r²SCAN+rVV10 run on TlSeO2F in P2_1/m, #11 finished: E_hull = 2 meV/atom, atomization energy per atom = 3.53 eV/atom, calculated density = 5.90 g/cc, energy of formation including the spin-orbit interaction = -1.165 eV/atom
HSE run on C16H6AuCuF10N2 in P1, #1 finished: calculated bandgap = 3.73 eV
GGA-PBEsol run on Y5HfN6 in C2/m, neutral Y vacancy (site 1 of 3), 36-atom cell finished: average DOS within approximately ±0.4 eV of the Fermi level = 0.058 states/eV per atom
r²SCAN shifted to the HSE06 gap run on Li2YScSe4 in P2/m finished: calculated offset of the absorption onset above the band gap = 0.89 eV, E_onset (direct absorption, α = 10/μm) = 3.26 eV, direct optical absorption coefficient α at λ = 589 nm = 0.00 per μm, photovoltaic efficiency limit of a 0.5 μm film from direct optical transitions = 5.7 %
r²SCAN+rVV10 run on Sn3AgSe4 in Cmmm, #65, 119Sn Mössbauer spectrum finished: mean isomer shift δ with respect to CaSnO3 or SnO2 = 3.38 mm/s
r²SCAN run on Mg2Ca in I4/mmm, #139 finished: volume = 28.1 Å³/atom; vs observed: Mg2Ca (P63/mmc): volume = 28.62 Å³/atom (diffraction)
r²SCAN run on AuAg14Pd in Amm2, #38 finished: orbital-resolved DOS at E_F for Pd 4d (eV⁻¹ per Pd atom) = 0.28, orbital-resolved DOS at E_F for Ag 4d (eV⁻¹ per Ag atom) = 0.044, orbital-resolved DOS at E_F for Au 5d (eV⁻¹ per Au atom) = 0.086
r²SCAN run on Zr3GeO7 in C2/c finished: calculated density = 5.34 g/cc, formation energy with respect to competing phases = 31 meV/atom, atomization energy per atom = 7.00 eV/atom
r²SCAN run on Fe3Hf2Si4 in Cmce, #64 finished: net magnetic moment μ = 0.44 μ_B/atom
r²SCAN run on ZnAu3Cu in C2/c, #15 finished: ε_2^inter(3 eV) = 7.4, ε_2^inter(5 eV) = 5.2
r²SCAN+rVV10 run on BiClF2 in Cmcm, #63 finished: bismuth electric field gradient (V_zz) = 7.64 ×10²¹ V/m², Bi quadrupolar asymmetry parameter η_Q = 0.60, magnitude of C_Q(Bi) = 77.9 MHz, max. NQR freq. (Bi) = 12.6 MHz, chlorine electric field gradient (V_zz) = -11.4 ×10²¹ V/m², Cl quadrupolar asymmetry parameter η_Q = 0.59
r²SCAN run on BaMg2IrGa in P4/mmm finished: ratio of bulk modulus to shear modulus = 1.93, longitudinal speed of sound = 4.20 km/s, S-wave velocity V_S = 2.33 km/s, mean acoustic wave velocity = 2.59 km/s, Debye temperature (Θ_D) = 263 K, minimum lattice thermal conductivity = 0.57 W m-1 K-1
r²SCAN run on η2-AlCu finished: net magnetic moment μ = 0.00 μ_B/atom
r²SCAN+rVV10 run on Cd(0001)/SrZnO2(001) finished: closest atomic contact across the interface = 2.35 angstrom, interface dipole potential step ΔV = 0.813 eV
HSE run on ZnO in I4/m finished: calculated minimum direct energy gap = 2.804 eV; vs observed: ZnO (P63mc): band gap = 3.4 eV (298 K)
r²SCAN run on Ag2F5 in C2/m, #12 finished: mean atoms-in-molecules (AIM) charge on Ag = 1.44 e, mean atoms-in-molecules (AIM) charge on F = -0.58 e
r²SCAN run on AgCu2TiS4 in I-42m finished: L* value = 63, CIELAB red-green coordinate a* = 6, CIELAB yellow-blue coordinate b* = -9, metric chroma C*_ab = 11
r²SCAN run on FeMgGe in Pnma, #62 finished: magnesium electric field gradient (V_zz) = 0.76 ×10²¹ V/m², Mg quadrupolar asymmetry parameter η_Q = 0.78, magnitude of C_Q(Mg) = 3.68 MHz, max. NQR freq. (Mg) = 1.01 MHz, iron electric field gradient (V_zz) = -3.39 ×10²¹ V/m², Fe quadrupolar asymmetry parameter η_Q = 0.60
r²SCAN run on OsReBaB2 in I-4m2, #119 finished: bulk modulus K = 100 GPa
r²SCAN+rVV10 run on Sn2KI6 in C2/m, #12 finished: normalized first moment of the occupied I 5p projected density of states about E_F = -2.15 eV
r²SCAN run on ZnPd3Ba4 in Pmm2, #25 finished: volume-normalized absorption cross section of a small nanosphere in water (400–700 nm) = 22 μm²/μm³, volume-normalized absorption cross section of a small nanosphere in water (700–1350 nm) = 8.1 μm²/μm³
r²SCAN run on Sc2Ba3O6(103) surface in I4/mmm, #139, Ba-terminated, with 2 O beneath finished: scalar surface stress ½ Tr f (positive if tensile) = 0.9 N/m
r²SCAN run on K3Ir2H9 in P63/mmc finished: bulk modulus K = 21 GPa
optB88-vdW run on barium fluoride (BaF2) in P-62m, #189 finished: formation energy per atom = -4.29 eV/atom; vs observed: BaF2 (fluorite type, Fm-3m): formation enthalpy = -287 kcal/mol (298 K)
r²SCAN run on Mn6FeZnN2 in P4/mmm finished: elastic constant C11 = 256 GPa, elastic constant C12 = 60.3 GPa, elastic constant C13 = 60.3 GPa, elastic constant C33 = 246 GPa, elastic constant C44 = 78.2 GPa, elastic constant C66 = 77.9 GPa
r²SCAN+rVV10 run on Au2ScRbSb2 in P-3m1, #164 finished: calculated bandgap = 0.00 eV
HSE12s run on Ag3Pt in Pm-3m, #221, +2% biaxial strain parallel to (111) finished: lowest q = 0 optical phonon frequency ν_opt (minus sign if imaginary) = 99.62 1/cm
r²SCAN run on Al3Zn3CuPd2 in P-62m, #189 finished: ε_2^inter(0.5 eV) = 84, ε_2^inter(0.75 eV) = 63, ε_2^inter(1 eV) = 43, ε_2^inter(1.25 eV) = 26, ε_2^inter(1.5 eV) = 33, ε_2^inter(2 eV) = 23
r²SCAN run on Mo3CAs in Cmcm, #63, +1.5% biaxial strain parallel to (001) finished: lattice constant a = 3.179 angstrom, lattice constant b = 11.10 angstrom, cell length c = 7.868 angstrom, calculated density = 8.963 g/cc, mean nearest-neighbour distance = 2.197 angstrom, d_min(Mo–first shell) = 2.044 angstrom
r²SCAN run on interface between Hf0.5Zr0.5O1.71N0.19 and Si (remark: a learned potential made the glass; this method failed its lab check) finished: insulator density = 7.264 g/cc, ion-clamped dielectric constant of the insulator = 4.635
mBEEF run on L12 Al3Pu, +1.5% biaxial strain parallel to (001) finished: volume = 18.8 Å³/atom
HSE run on Na2FeCO7P in P2_1/m, #11 finished: highest Fe on-site moment magnitude within atom-centered spheres = 4.05 μ_B